DFT results

Within r2SCAN, orthorhombic MnB4 (manganese tetraboride) [No. 71] (-2.4% biaxial strain parallel to (100)) is found to have a volume per atom of 7.0 Å3/atom. In experiments on unstrained MnB4 (C2/m), the volume is 7.33 Å³/atom (diffraction). tetragonal BaLa2Mn4As4O2 [No. 139] was studied in r2SCAN, where its volume per atom equals 20.8 Å3/atom. Within AM05, high-pressure clinoenstatite (MgSiO3) [C2/c] is found to have a volume per atom of 10.2 Å3/atom. In the lab, MgSiO3 (Pbca) shows a volume of 10.40 Å³/atom (diffraction). Within PBEsol, triclinic Ag4Tl4S6TeSe [No. 1] (+1.2% axial strain in the [001] direction) is found to have a volume per atom of 26.4 Å3/atom. Within r2SCAN+rVV10, orthorhombic Fr2MnTe2 [No. 72] is found to have a volume per atom of 44.4 Å3/atom. Within r2SCAN, monoclinic Li5YS4 [No. 10] is found to have a volume per atom of 17.4 Å3/atom. monoclinic BiMnWO6 [No. 9] was studied in r2SCAN+U, where its volume per atom equals 13.1 Å3/atom. Ca2TiO3F2 [P4/nmm] was studied in PBEsol, where its volume per atom equals 12.6 Å3/atom. Within r2SCAN, orthorhombic BaPd2Si [No. 62] is found to have a volume per atom of 23.2 Å3/atom. hexagonal Co3Cu [No. 187] was studied in PET-OMat-S (machine-learned potential), where its volume per atom equals 11.1 Å3/atom. tetragonal LaMnRhGe2 [No. 119] was studied in r2SCAN, where its volume per atom equals 18.9 Å3/atom. Cu2AlGaO4 [P2/m] (1 + 1 superlattice) was studied in PBEsol, where its volume per atom equals 10.4 Å3/atom.